When Sc₂In (P6₃/mmc) is calculated with PBEsol, the volume per atom is 22.3 Å³/atom.
When MgTh₃As₂O₄ (I4̄m2) (temperature: 300) is calculated with Boltzmann equation in PET-MAD, on a structure that the potential relaxed and DFT didn't, the coherence (tunnelling) conductivity normalised to total κL at 300 K (BTE, MLIP force constants) is 3 %, the relative weight of the four-phonon channel in the scattering of phonons that carry heat, from MLIP-based Boltzmann transport at 300 K is 5 % and the MFP below which phonons contribute 50% of κ_lat at 300 K (ML potential, BTE) is 22.3 nm.
We ran PBE on a neutral C vacancy in TaVC (P3m1) (27-atom cell) and found that its mean density of states in a window of roughly ±0.4 eV centred on EF is 0.650 states/eV per atom.
When cubic perovskite AgMgF₃ (Pm3̄m) is calculated with HSE06, the total (electronic + ionic) dielectric constant is 19.7.
When rutile zinc fluoride ((001) in-plane biaxial strain of +2%) is calculated with PBEsol+D3, the total energy per atom referenced to zero strain is 3.216 meV atom⁻¹ and the ⟨σ∥⟩ (tension positive) is 2.419 GPa.
When Sc₂GaN₃ (Immm) is calculated with PBEsol, the Debye temperature from elastic constants is 743.9 K.
When BaCu₂O₂ (I4/mmm) is calculated with PBEsol, the heat of formation is -1.00 eV per atom.
We ran r2SCAN on Ru₄Al₂SiB₂ (P4/mmm) and found that its net magnetic moment μ is 0.00 μB per atom.
When LaB6 (Pm-3m) (at 2.5 GPa) is calculated with PBEsol, the electrical resistivity at 300 K is 6.5 μΩ cm. As measured, LaB6 (simple cubic, CsCl-type, Pm-3m) at ambient pressure has a resistivity of 15 μΩ cm (293 K).
We ran VASP (PBE+U) on C-doped Al₄Ga₃₂N₃₆ and found that its trap level above the valence band edge is 0.9118 eV, its hole capture barrier ΔEb is 0.219 eV, its log₁₀ Cp is -6.60 cm³/s and its DLTS T_max is 408 K.
We ran r2SCAN on Cs₂NpO₄ (cesium neptunate) (I4/mmm) and found that its calculated density is 6.58 g/cm^3, its decomposition energy ΔEd (compound minus competing phases) is -104 meV atom⁻¹ and its energy of cohesion is 5.14 eV per atom.
When Te2SeO7 (Pmn21) is calculated with r²SCAN+D4, the volume per atom is 15.2 Å³/atom.
When antifluorite lithium telluride (Fm3̄m) (at p = 4.5 GPa) is calculated with WC, the volume per atom is 20.1 Å³/atom. In experiments on Li2Te (Fm-3m) at ambient pressure, the volume is 22.93 Å³/atom (diffraction).
We ran PBE on NiAs-type magnesium telluride and found that its heat of formation is -0.83 eV per atom. When MgTe (P63mc) is measured, the formation enthalpy is -208 kJ/mol, or -1.08 eV/atom (powder, tabulated experimental enthalpy).
When Ba3In2UO9 (P-3m1) is calculated with HSE06, the calculated direct band gap is 3.26 eV.
We ran r2SCAN on AgO2 (R-3m) and found that its volume per atom is 12.9 Å³/atom.
When SiAsH (P3m1) is calculated with HSE06+D3, the net magnetic moment μ is 0.00 μB per atom.
We ran PBEsol, Reuss's bound at 300 K on Th3NbInSn4 (Cmcm) and found that its bulk modulus in the Reuss approximation at 300 K calculated with the PBEsol functional is 89 GPa.
When HfVSb (I4/mmm) is calculated with r²SCAN, from the optical spectrum, the ωp,intra is 2.74 eV.
We ran PBE on rhombohedral antimony (112̄0) (4.4 Å thick layer) and found that its mean density of states in a window of roughly ±0.2 eV centred on EF is 0.310 states/eV per atom.
We ran PBE on DyAu4In (F-43m) and found that its heat of formation is -0.44 eV per atom.
We ran r2SCAN on V₄MoO₁₃ (P1) and found that its optical permittivity ε_opt is 5.14, its frequency of the lowest-lying optical mode is 58 1/cm, its highest zone-centre phonon wavenumber with the longitudinal-optical (LO) correction is 1092 1/cm, its largest principal Born effective charge of V is 9.22 e and its largest principal refractive index is 2.43.
When MgGaSbTe (R3m) is calculated with r²SCAN+rVV10, the calculated band-gap energy is 0.00 eV.
When YScIn₂N₄ (C2/m) is calculated with PET-OMAD-S (machine-learned potential) (remark: without LO-TO splitting), the ω_max(Γ) is 575 1/cm.